NbO2 (space group I41/a), at 300 K by DFT (r2SCAN) => lattice heat conductivity 8.6 W m-1 K-1, κ_lat without phonon-isotope scattering 8.6 W m-1 K-1, polycrystalline lattice thermal conductivity (100 nm grain size) 5.8 W m-1 K-1, lattice thermal diffusivity (D_lat) 3.2 mm²/s, isochoric volumetric heat capacity 2.70 MJ/(m³ K), mode-heat-capacity-weighted average anharmonic linewidth as a percentage of frequency 1.8
hexagonal Sc3NiAl3Sn2 (space group P-62m) by DFT (r2SCAN) => ⟨V_Bader⟩(Sc) 12.2 Å³, ⟨V_Bader⟩(Ni) 26.0 Å³, ⟨V_Bader⟩(Al) 13.1 Å³, ⟨V_Bader⟩(Sn) 34.8 Å³
AuPO4 (space group I-4) by hybrid DFT (HSE06) => calculated smallest valence-to-conduction band separation at the same k-point 3.67 eV, calculated E_gap with SO coupling 3.36 eV, calculated Eg^dir (with SOC) 3.55 eV
tetragonal perovskite SrHfO3, hafnium-site rhenium (Re_Hf), substitution level 1/8 by DFT (r2SCAN) => calculated electronic gap between occupied and empty levels 1.734 eV
KGd(SO4)2·H2O (space group P21/c) by DFT (r2SCAN) => vibrational contribution to the free energy at 50 K 116 meV/atom, vibrational contribution to the free energy at 100 K 114 meV/atom, vibrational contribution to the free energy at 200 K 103 meV/atom, vibrational contribution to the free energy at 298 K 86 meV/atom, vibrational contribution to the free energy at 600 K 4 meV/atom, vibrational contribution to the free energy at 1000 K -153 meV/atom
tetragonal Nb3Ga (space group P4/mmm) by DFT (r2SCAN) => incompressibility 170 GPa; vs experimental value: Nb3Ga (Pm-3n): bulk modulus = 198 GPa (powder)
tetragonal Mg2PtCu (space group I4/mmm), at the lattice parameters of Mg2PtPd by DFT (r2SCAN) => density of states within about 0.2 eV of the Fermi energy 0.323 states/eV per atom, Fermi-surface average of vF 9.939 10⁵ m/s, direction-averaged Drude plasma frequency 7.662 eV, intraband plasma frequency ωp (E ∥ ab) 7.568 eV, c-axis Drude plasma frequency 7.848 eV, direction-averaged resistivity scaling figure of merit (ρ0λ) 9.083 10⁻¹⁶ Ω m²
monoclinic Sc6Pd5Ge (space group P2/m) by DFT (r2SCAN) => first-neighbor distance r(Sc–Pd) 2.82 Å, first-neighbor distance r(Sc–Ge) 2.86 Å
Ba2IrPd3Sb4 (space group P-4m2), 193Ir Mössbauer spectrum by DFT (r2SCAN) => δ(Ir) relative to metallic Ir -0.70 mm/s
minrecordite CaZn(CO3)2, oxygen-site nitrogen (N_O) by r²SCAN with HSE06 band edges (remark: further charges may be stable) => number of unpaired electrons per defect of charge 0 1, number of unpaired electrons per defect of charge -1 0.00
tetragonal HfTiMoCu (space group P4mm) by r²SCAN+SOC => volume 16.3 Å3/atom
monoclinic Ca2MgRuO6 (space group C2/m) by DFT (r2SCAN) => modulus of rigidity (G) 58.6 GPa, Young's modulus of elasticity 155 GPa, Poisson's ratio 0.32, ρ 4.40 g/cc, bulk modulus B 146 GPa, elastic anisotropy index Aᵁ 0.80
α-W(110)/tetragonal Pb2ZrTiO6(110) [perovskite (100)] interface by r²SCAN+rVV10 with HSE06 band edges (remark: this method failed a lab check: a barrier's change between two metals on one substrate) => p-type barrier height 3.02 eV
rhombohedral Ag3SbTe3 (space group R3c) by DFT (PBEsol) => formation enthalpy 0.00 eV per atom
tetragonal Sc2Mn5 (space group I4/mmm) by DFT (r2SCAN) => volume 17.3 Å3/atom
trigonal Ba2SrAs2 (space group P-3m1) by DFT (r2SCAN) => effective mass of electrons 0.42 m₀